First-principles data

Formula & Space group & System & Method & Result & experimental value \\
\hline
cubic PtSi$_{2}$ & #225 & - & DFT-r2SCAN & ΔE$_{hull}$ 31 meV per atom; atomisation energy per atom 5.43 eV/atom; DOS at E$_{F}$ 0.25 per eV per atom; Sommerfeld parameter γ from the bare DOS at E$_{F}$ 1.74 mJ/(mol K²); D$_{calc}$ 8.71 g/cc; ΔH$_{f}$ (incl. SOC) -0.434 eV/atom & - \\
monoclinic Hf$_{6}$P$_{2}$N & #12 & - & DFT-r2SCAN & ΔE$_{hull}$ 19 meV per atom; atomisation energy per atom 6.70 eV/atom; DOS at E$_{F}$ 0.43 per eV per atom; Sommerfeld parameter γ from the bare DOS at E$_{F}$ 9.09 mJ/(mol K²); D$_{calc}$ 12.45 g/cc; ΔH$_{f}$ (incl. SOC) -1.181 eV/atom & - \\
Zr5Al3 & I4/mcm & - & r2SCAN, quasi-harmonic to first order, at constant pressure, with the electrons' part, if any & heat capacity at constant pressure at room temperature (r2SCAN) 190.4 J/(mol K) & - \\
hexagonal PbTe & #194 & - & DFT-PBEsol & S(298.15 K) 110.66 J/(mol K) & PbTe (Fm-3m): standard entropy = 110 J/(mol K) (298.15 K, evaluated compilation) \\
tetragonal BiFeTaO$_{6}$ & #102 & - & r2SCAN+U & ΔE$_{hull}$ 107 meV per atom; DOS at E$_{F}$ 0.06 per eV per atom; Sommerfeld parameter γ from the bare DOS at E$_{F}$ 1.35 mJ/(mol K²); D$_{calc}$ 8.06 g/cc; ΔH$_{f}$ (incl. SOC) -1.992 eV/atom & - \\
hexagonal MgAu$_{3}$ & #194 & - & DFT-r2SCAN & ΔE$_{hull}$ 6 meV per atom; atomisation energy per atom 3.40 eV/atom; DOS at E$_{F}$ 0.26 per eV per atom; Sommerfeld parameter γ from the bare DOS at E$_{F}$ 2.48 mJ/(mol K²); D$_{calc}$ 14.76 g/cc; ΔH$_{f}$ (incl. SOC) -0.413 eV/atom & - \\
tetragonal Hf$_{5}$Fe$_{4}$Ge & #123 & - & PBEsol+DMFT & electronic specific heat coefficient 14.84 mJ/(mol K²) & - \\
tetragonal Co$_{5}$Si & #123 & - & PBEsol+DMFT & electronic specific heat coefficient 90.90 mJ/(mol K²) & - \\
AuAl5Te8 & P-42m & - & r2SCAN+rVV10 & C$_{V}$ at 50 K 143 J/(mol K); C$_{V}$ at 100 K 228 J/(mol K); C$_{V}$ at 200 K 302 J/(mol K); C$_{V}$ at 298 K 326 J/(mol K); C$_{V}$ at 600 K 343 J/(mol K); C$_{V}$ at 1000 K 347 J/(mol K) & - \\
tetragonal LaRhPdSnAs & #129 & - & DFT-r2SCAN & ΔE$_{hull}$ 58 meV per atom; atomisation energy per atom 4.90 eV/atom; DOS at E$_{F}$ 0.47 per eV per atom; Sommerfeld parameter γ from the bare DOS at E$_{F}$ 5.55 mJ/(mol K²); D$_{calc}$ 8.63 g/cc; ΔH$_{f}$ (incl. SOC) -0.973 eV/atom & - \\
tetragonal Hf$_{2}$ZrInC & #123 & - & DFT-r2SCAN & ΔE$_{hull}$ 94 meV per atom; atomisation energy per atom 6.26 eV/atom; DOS at E$_{F}$ 0.46 per eV per atom; Sommerfeld parameter γ from the bare DOS at E$_{F}$ 5.45 mJ/(mol K²); D$_{calc}$ 10.32 g/cc; ΔH$_{f}$ (incl. SOC) -0.581 eV/atom & - \\
tetragonal CaCo$_{2}$Sb$_{2}$ & #139 & - & PBEsol+DMFT & electronic specific heat coefficient 28.930 mJ/(mol K²) & - \\
tetragonal Ni$_{2}$ZnAl$_{2}$ & #127 & - & DFT-r2SCAN & ΔE$_{hull}$ 105 meV per atom; atomisation energy per atom 4.04 eV/atom; DOS at E$_{F}$ 0.22 per eV per atom; Sommerfeld parameter γ from the bare DOS at E$_{F}$ 2.55 mJ/(mol K²); D$_{calc}$ 6.18 g/cc & - \\
V4C3S & P63/mmc & - & DFT-r2SCAN & ΔE$_{hull}$ 114 meV per atom; atomisation energy per atom 6.23 eV/atom; DOS at E$_{F}$ 0.37 per eV per atom; Sommerfeld parameter γ from the bare DOS at E$_{F}$ 7.04 mJ/(mol K²); D$_{calc}$ 5.62 g/cc & - \\
tetragonal Ca$_{2}$AlO$_{4}$ & #139 & - & r2SCAN, quasi-harmonic to first order, at constant pressure, with the electrons' part, if any & heat capacity at constant pressure at room temperature (r2SCAN) 145.6 J/(mol K) & - \\
ZnZrPd2 & P63/mmc & on the lattice of MgZrPd2 & PBEsol+DMFT & electronic specific heat coefficient 5.548 mJ/(mol K²) & - \\